First-principles data

r2SCAN meta-GGA gives RuTlCsF6 in #216 (remark: doubtful: the average over energy may be far from the value at the Fermi level itself, and can even change the other way) a density of states within about 0.2 eV of the Fermi level of 0.911 states/eV per atom.

HSE06 hybrid DFT predicts that Al2Co2Ti (110) in #107 (t_film = 11.9 Å) has a density of states within about 0.2 eV of the Fermi level of 0.411 states/eV per atom.

r2SCAN meta-GGA gives AuTa2 in #69 a density of states within about 0.2 eV of the Fermi level of 0.606 states/eV per atom and a mean Fermi velocity of 5.418 10⁵ m/s.

DFT-LDA gives 211 MAX phase AlV2C (-0.8% equibiaxial strain in (11-20)) a density of states within about 0.2 eV of the Fermi level of 0.552 states/eV per atom.

DFT (PBEsol) gives CrMoZrN3 in #44 a density of states within about 0.2 eV of the Fermi level of 0.603 states/eV per atom.

HSE03 gives In3AlN2Sb2 in Pmm2 a density of states within about 0.2 eV of the Fermi level of 0.230 states/eV per atom.

r2SCAN meta-GGA predicts that Pd5NiSi3 in #119 has a density of states within about 0.2 eV of the Fermi level of 0.453 states/eV per atom.

BEEF-vdW predicts that Al2NiRhLa in #129 has a density of states within about 0.2 eV of the Fermi level of 0.645 states/eV per atom.

vdW-DF2 gives MoPt4Ni3 in I4/mmm (at 6 GPa) a density of states within about 0.2 eV of the Fermi level of 1.265 states/eV per atom.

r2SCAN+SOC gives MoPtGa in Cmmm a density of states within about 0.2 eV of the Fermi level of 0.542 states/eV per atom.

DFT (PBEsol) predicts that 2H-Au has a density of states within about 0.2 eV of the Fermi level of 0.297 states/eV per atom.

As measured, unstrained AlCo2Ta (Fm-3m) has an ordered moment of 0.75 μB (for Co). mBEEF gives AlCo2Ta in #225 (ε_[110] = -1.5%, uniaxial) a density of states within about 0.2 eV of the Fermi level of 0.205 states/eV per atom, a mean Fermi velocity of 4.921 10⁵ m/s, a spin polarisation near the Fermi level of 100 %, a largest spin moment on one atom of 1.144 μB, an energy relative to the unstrained cell of 2.756 meV/atom and a uniaxial stress, positive in tension of -4.828 GPa.

r2SCAN meta-GGA gives β-Sn in #141 (+6.75% shear deformation between [110] and [001]) a density of states within about 0.2 eV of the Fermi level of 0.455 states/eV per atom, a mean Fermi velocity of 12.95 10⁵ m/s, an energy relative to the unstrained cell of 9.726 meV/atom and a shear stress of 1.668 GPa.

HSE06 hybrid DFT gives Al2B3As3Sb2 in Imm2 (at 16 GPa) a density of states within about 0.2 eV of the Fermi level of 0.147 states/eV per atom.

r2SCAN meta-GGA predicts that ZnRh3Y2 in #166 has a density of states within about 0.2 eV of the Fermi level of 0.553 states/eV per atom, a Drude plasma energy (mean over directions) of 4.152 eV, a Drude plasma energy (in the basal plane) of 3.869 eV, a Drude plasma energy (along c) of 4.666 eV, a resistivity times mean free path, ρλ (mean over directions) of 13.63 10⁻¹⁶ Ω m² and a resistivity times mean free path, ρλ (in the basal plane) of 15.13 10⁻¹⁶ Ω m².

DFT (PBEsol) predicts that Al3Ag4 in #71 (+1% equibiaxial strain in (001)) has a density of states within about 0.2 eV of the Fermi level of 0.280 states/eV per atom, an energy relative to the unstrained cell of 1.488 meV/atom and a mean in-plane stress, positive in tension of 1.471 GPa.

r2SCAN meta-GGA gives 2H-NbSe2 (+4.5% shear deformation between [1-100] and [0001]) a density of states within about 0.2 eV of the Fermi level of 0.925 states/eV per atom.

DFT (PBEsol) gives a (0001) slab of CuAg4 (approximately 11 Å thick, {111} in cubic notation) a density of states within about 0.2 eV of the Fermi level of 0.280 states/eV per atom.

HSE06 hybrid DFT gives Cu2Si in P-62m (on the lattice of Pd2Si) a density of states within about 0.2 eV of the Fermi level of 0.334 states/eV per atom.

revTPSS gives ordered Ga0.6Al0.4As0.2Sb0.8 in #160 a density of states within about 0.2 eV of the Fermi level of 0.035 states/eV per atom.

HSE06 hybrid DFT gives Cr3Nb in #71 a density of states within about 0.2 eV of the Fermi level of 0.467 states/eV per atom, a mean Fermi velocity of 6.068 10⁵ m/s, a shear modulus (Hill average) of 95.27 GPa, a Young's modulus (Hill average) of 253.3 GPa, a Poisson's ratio (Hill average) of 0.329 and a longitudinal speed of sound in a polycrystal of 6.826 km/s.

HISS predicts that AlBNP in Pmm2 has a density of states within about 0.2 eV of the Fermi level of 0.136 states/eV per atom.

mBEEF gives the (110) surface of RuIr5 in P4/mmm (5.7 Å film) (remark: doubtful) a density of states within about 0.2 eV of the Fermi level of 1.232 states/eV per atom.

LDA (VWN) predicts that In2Cu3Ni in #164 (+1.2% equibiaxial strain in (10-10)) has a density of states within about 0.2 eV of the Fermi level of 0.306 states/eV per atom.